Calculated properties

Y4Sb3Te (Pmmm) by r2SCAN+rVV10 → shear modulus G 41.7 GPa, E 104 GPa, ν 0.24, density 5.99 g cm⁻³, bulk modulus 66.7 GPa, universal anisotropy factor A_U 1.2
Ba2Pd6InSn (C2/m) by r2SCAN → CIE 1976 lightness 78, CIELAB a* -2, CIELAB yellow-blue coordinate b* -2, chroma C* 3
sulvanite-type Cu3VTe4 (P-43m) by r2SCAN and r2SCAN+rVV10 → ε_s 11.4
Li4Nb3V3Sb2O16 (Cm) by r2SCAN+U → electron occupation of the 4d subshell per niobium atom 2.7, niobium 4d band centre (filled states only, valence band top at zero) -5.49 eV, electron occupation of the 3d subshell per vanadium atom 3.2, vanadium 3d band centre (filled states only, valence band top at zero) -2.36 eV, electron occupation of the 5s subshell per antimony atom 1.6, antimony 5s band centre (filled states only, valence band top at zero) -7.18 eV
BaAuIn2Ga (I4mm) by r2SCAN → absolute value of eQV_zz/h at the indium nucleus 151 MHz, In NQR frequency ν_NQR (highest line) 25.2 MHz, principal EFG component V_zz at the Ga site -1.84 ×10²¹ V/m², asymmetry parameter η of the Ga EFG tensor 0.00, absolute value of eQV_zz/h at the gallium nucleus 7.62 MHz, Ga NQR frequency ν_NQR (highest line) 3.81 MHz
ordered Nb3In0.5Ga0.5 (R-3) by r2SCAN → theoretical energy gap 0.00 eV
PrSi2 (I41/amd) by r2SCAN → ΔH_f -0.64 eV per atom [lab value: PrSi2 (phase not stated): formation enthalpy = -184.5 kJ/mol]
Bi3GaS3Te3 (Pm) by LDA (remark: doubtful: it includes the strain energy of another functional's geometry) → ΔH_f -0.31 eV per atom
talc (Mg3Si4O10(OH)2) (P-1), n-type carriers by HSE06+SOC → maximum PF/τ at 300 K 2.9 ×10¹⁰ W/(m K² s), maximum PF/τ at 600 K 8.1 ×10¹⁰ W/(m K² s), maximum PF/τ at 900 K 15 ×10¹⁰ W/(m K² s)
Y2Ga2Al (P4/mbm) by r2SCAN → N_4d(E_F) of Y in states/(eV·Y atom) 0.75, N_4s(E_F) of Ga in states/(eV·Ga atom) 0.033, N_4p(E_F) of Ga in states/(eV·Ga atom) 0.38, N_3p(E_F) of Al in states/(eV·Al atom) 0.19
minium (Pb3O4), n-type carriers by r2SCAN+SOC → thermopower at 900 K for a doping level of 1e+18 cm⁻³ -523 uV/K, thermopower at 900 K for a doping level of 1e+19 cm⁻³ -328 uV/K, thermopower at 900 K for a doping level of 1e+20 cm⁻³ -150 uV/K
amorphous Ge23Ga5Se72 by r2SCAN+rVV10 (remark: a learned potential made the glass) → density 4.109 g cm⁻³, E 14.279 GPa, average CN 2.597, average distance between bonded atoms 2.382 Å, ΔE_f -0.196 eV per atom
LaAgAsF (P4/nmm) by r2SCAN shifted to the HSE06 gap → theoretical blueshift of the absorption onset from the bandgap 0.08 eV, E_onset (direct absorption, α = 10/μm) 2.12 eV, optical absorption coefficient for vertical transitions at a wavelength of 589 nm 7.4 per μm, ideal PCE at 0.5 μm absorber thickness (direct transitions only) 9.4 %
Tl2HfI2Cl4 (C2/m) by r2SCAN+rVV10 shifted to the HSE06 gap → long-wavelength refractive index 2.14, ion-clamped dielectric constant 4.59, refractive index n (λ = 589 nm) 2.24, long-wavelength birefringence 0.048, double refraction for 589 nm light 0.060, constringence 16
CdPb2HgS3Se (Pm) by PBEsol → ΔH_f -0.38 eV per atom
Ta7Cu6 (R-3m), (0001) in-plane biaxial strain of +1% by r2SCAN → density of electronic states g(E) within roughly 0.4 eV on either side of the Fermi level 0.726 states/eV per atom, strain energy E_s 3.111 meV atom⁻¹, mean biaxial stress (tension positive) 3.544 GPa
BaCaMgSbAs (Cmc21), T/K = 600 by r2SCAN+rVV10 → lattice thermal conductivity 1.1 W/mK, lattice thermal conductivity κ_pure of isotopically pure material 1.1 W/mK, lattice thermal conductivity at a grain size of 100 nm 0.87 W/mK, phonon thermal diffusivity 0.80 mm²/s, isochoric heat capacity Cv 1.34 MJ/(m³ K), anharmonic phonon line width in % of frequency (heat-capacity-weighted average) 3.4
WMo2Se4Te2, S_Se (site 2 of 4) in a sheet, 1 out of 12 by r2SCAN (remark: doubtful) → conduction band minimum below the vacuum level 4.18 eV
Cu13As2 (P-1) by r2SCAN → DOS at the Fermi level 0.28 per eV per atom
half-Heusler MgAgSb by r2SCAN → average volume per atom 23.0 Å³/atom [lab value: MgAgSb (I-4c2): volume = 22.27 Å³/atom (diffraction)]
Li2CdTe2 (P21/m), pressure: 1.5 GPa by evGW@r2SCAN → theoretical smallest direct gap 2.146 eV
CrSbF10 (P21/c) by r2SCAN+U+rVV10 → E_hull 0.0 meV atom⁻¹, density 3.91 g cm⁻³, ΔH_f (incl. SOC) -2.365 eV per atom
Ta3V3In2 (I4mm) by AM05 (remark: doubtful: it includes the strain energy of another functional's geometry) → ΔH_f 0.04 eV per atom
HgPt2Se2S2 (P2/m) by r2SCAN+rVV10 → theoretical energy gap 0.51 eV
Rb3PbF6 (P21/c) by r2SCAN → NN Pb–F separation 2.24 Å, NN Rb–F separation 2.71 Å
beta-HfNI by r2SCAN+rVV10 shifted to the HSE06 gap → refractive index for 589 nm light polarised normal to the c axis 2.70, n (E ∥ c, λ = 589 nm) 2.72
NdOCl (P4/nmm), V_O by r2SCAN with HSE06 band edges (remark: further charges may be stable) → zero-phonon line (ZPL) for hole capture at q = +1 3.20 eV, ⟨ħω⟩ (h⁺ capture, initial q = +1) 35 meV
V5Si (Cmmm), (110) slab, terminated by Si over V by r2SCAN → work function φ 4.79 eV
SnTe (I4/mmm) by PET-MAD-S 1.6 (machine-learned potential) → average volume per atom 33.6 Å³/atom [lab value: SnTe (Fm-3m): volume = 31.55 Å³/atom (diffraction)]
Bi2Ge3S3Te3 (R3m) by HSE06 → density of electronic states g(E) within roughly 0.4 eV on either side of the Fermi level 0.197 states/eV per atom
Pd3Ag (Imm2) by r2SCAN → DOS at the Fermi level 1.05 per eV per atom
BaS3 (P-421m), +1.5% biaxial strain in the (001) plane by LDA → strain energy E_s 2.386 meV atom⁻¹, mean biaxial stress (tension positive) 1.329 GPa